First-principles data

Compound  Symmetry  Case  Functional  Remark  Result  experimental value
Cs2CoSe2  Ibam  -  r²SCAN+rVV10  -  E_hull 0.0 meV/atom; E_coh per atom 3.41 eV atom⁻¹; theoretical density 4.68 g/cm³  -
La1 Mo1 N2  P4/mmm  -  HSEsol+SOC  -  calculated bandgap 0.0 eV  -
Au1 Ba2 Ni2  Immm  -  r2SCAN  -  imaginary dielectric function ε_2 (interband only) at 3 eV 9.6; imaginary dielectric function ε_2 (interband only) at 5 eV 5.8  -
Bi2 In2 Sn3  Pnnm  -  r²SCAN+rVV10  -  Sn 5p-band center vs. E_F (occupied states) -3.03 eV; number of electrons in occupied 6s states per Bi atom 1.8; Bi 6s-band center vs. E_F (occupied states) -10.78 eV; number of electrons in occupied 6p states per Bi atom 2.9; Bi 6p-band center vs. E_F (occupied states) -2.76 eV  -
rhombohedral BaTiO₃  -  -  r2SCAN  -  average ħω_LO 82 meV  -
Ca2LaVN4  Pmn21  -  r²SCAN shifted to the HSE06 gap  -  static refractive index n(0) 2.43; electronic dielectric constant 5.90; refractive index at a wavelength of 589 nm 2.59; optical birefringence (λ → ∞) 0.093; birefringence at 589 nm 0.130; V_d 11  -
α-Cu₃V₂O₈  P1̄  temperature: 300 K  r2SCAN  -  κ_L 3.9 W/(m K); κ_lat without phonon-isotope scattering 3.9 W/(m K); phonon thermal conductivity for a grain size of 100 nm 3.1 W/(m K); phonon thermal diffusivity 1.5 mm²/s; heat capacity at constant volume (C_v) 2.59 MJ/(m³ K); heat-capacity-weighted anharmonic phonon linewidth as a percentage of frequency 2.5  -
Bi3 In1 Se6  R3m  -  r²SCAN+rVV10  -  E(VB) − E(VB−1) 0.32 eV  -
Sc2Te  Pnma  -  r2SCAN  -  modulus of rigidity (G) 42.4 GPa; elastic modulus 106 GPa; Poisson's ratio (μ) 0.26; theoretical density 5.08 g/cm³; bulk modulus B 72.4 GPa; A^U 0.43  -
Mg2 O7 Te2  Cm  temperature: 300 K  r2SCAN  -  median free path of the heat carriers 16 nm; median phonon group velocity (heat-carrying modes) 2.7 km/s; median τ_ph (heat carriers) 5.6 ps  -
CsCl-type YAu  -  -  HSE06  -  mean atomic volume 23 Å^3/atom  volume 22.54 Å³/atom (diffraction)
As1 Lu1 P4  P2₁/m  -  HSE06  -  calculated lowest direct bandgap 1.14 eV; calculated band-gap energy (incl. SOC) 0.77 eV  -
Ge1 N3 Sr3  R3̄  -  r2SCAN  -  electronic dielectric constant 6.97; ionic part of the relative permittivity 8.84; refractive index n 2.64; Δn 0.627; optical reflectivity at photon energies below E_g 0.203; electronic polarizability 21.0 Å³ per formula unit  -
zinc-blende SnSi  -  -  r²SCAN+rVV10  -  theoretical density 4.52 g/cm³; energy relative to competing phases 148 meV/atom; E_coh per atom 3.97 eV atom⁻¹  -
C₄H₁₂BN  P1̄  -  r²SCAN+rVV10  -  44 component of the elastic stiffness tensor in Voigt notation 8.7 GPa; 55 component of the elastic stiffness tensor in Voigt notation 8.1 GPa; 66 component of the elastic stiffness tensor in Voigt notation 4.0 GPa; 14 component of the elastic stiffness tensor in Voigt notation 0.3 GPa; 15 component of the elastic stiffness tensor in Voigt notation -2.7 GPa; 16 component of the elastic stiffness tensor in Voigt notation -1.4 GPa  -
AcH(CN₂)  P2₁/m  -  r2SCAN  -  magnitude of e²qQ/h at the H site 0.018 MHz; highest H NQR frequency 0.016 MHz  -
In11 La5 Pt6  Cmmm  -  r2SCAN  -  shortest Pt–In distance 2.70 Å; shortest La–Pt distance 2.96 Å; shortest La–In distance 3.32 Å  -
Cd1 In4 P4 Se1  R3m  Y-for-Cd substitution  HSE06  -  donor level (+/0) above E_v 1.25 eV; donor level (+/0) below E_c 0.00 eV  -
S3 Se1 Sn2  P1̄  -  r²SCAN+rVV10  -  layer exfoliation energy 15.2 meV Å⁻²; exfoliation energy E_exf 60 meV/atom; exfoliation energy for a more favorable stacking order 16.2 meV Å⁻²  -
Mo2O2I7Cl  P1  -  rev-vdW-DF2  -  enthalpy of formation -0.9 eV atom⁻¹  -
K1 O12 P1 S2 Sb2  P1̄  -  r2SCAN  -  Fröhlich coupling constant α for electrons 7.59; average ħω_LO 47 meV  -
BaAu8Bi3  P3m1  -  r2SCAN  -  hyperbolic bandwidth 0.00 eV; average interband dielectric loss factor ε″ over the 800–2500 nm band 50  -
Co2 O6 Sr3  C2  -  r²SCAN+U  -  Sr 4d partial density of states at the Fermi level per eV per Sr atom 0.005; Co 3d partial density of states at the Fermi level per eV per Co atom 0.12; O 2p partial density of states at the Fermi level per eV per O atom 0.077  -
C₁₇H₁₄N₂O₂  P1̄  -  r²SCAN+rVV10  -  E_hull 237 meV/atom; E_coh per atom 5.19 eV atom⁻¹; theoretical density 1.43 g/cm³  -
Zn2Cd4SeTe5  P3m1  -3% biaxial strain in the (0001) plane  BEEF-vdW  -  strain energy E_s 14.02 meV/atom; ⟨σ_∥⟩ (tension positive) -2.165 GPa  -
B6 Ga1 O18 Sc1 Sr6  R3̄  temperature: 600 K  r2SCAN  -  frequency at 50% cumulative lattice thermal conductivity 59 cm-1; frequency at 90% cumulative lattice thermal conductivity 171 cm-1  -
MgVIr4Ga2  P4/mmm  -  LDA  -  N(E) within ~0.2 eV of E_F 0.816 states/eV per atom; spin polarization near the Fermi level 67.59 %; largest on-site spin moment 0.811 Bohr magnetons; MAE per atom (> 0 for easy axis) 0.278 meV/atom; K_u 3.291 MJ/m³; orbital part of the moment on the most strongly magnetic element 0.009 Bohr magnetons  -
Pd4 V3  P6/mmm  -  r2SCAN  -  imaginary dielectric function ε_2 (interband only) at 3 eV 22; imaginary dielectric function ε_2 (interband only) at 5 eV 8.2  -
In1 P1  -  vacancy-mediated Si diffusion on the In sublattice, -2 charge state  r2SCAN  this method missed its lab check  ΔE_m for three-dimensional migration 2.96 eV  -
Pb1 Po2 Sn1(101̄0) slab  R3̄m  8.0-Å-thick slab  HISS  -  surface EA 4.0 eV  -
Al4 Cu1 Ni2(112̄0) slab  R3̄m  10.1-Å-thick slab  r2SCAN  -  work function Φ 4.7 eV  -
Br4 F2 Rb2 Ru1  C2/m  -  r²SCAN+rVV10  -  E_hull 20 meV/atom; E_coh per atom 3.42 eV atom⁻¹; theoretical density 4.20 g/cm³  -